DFT results

| Crystal | Space group | lab value | Method | Result |
|---|---|---|---|---|
| Sn4TeS3 | Pmn21 | - | r²SCAN+rVV10 | Bader volume averaged over Sn sites 25.6 Å3; Bader volume averaged over Te sites 37.4 Å3; Bader volume averaged over S sites 28.1 Å3 |
| wurtzite GaAs | P63mc, No. 186 | GaAs (F-43m): volume 22.59 Å³/atom (diffraction) | SevenNet-l3i5 (machine-learned potential) | atomic volume 23.8 Å^3/atom |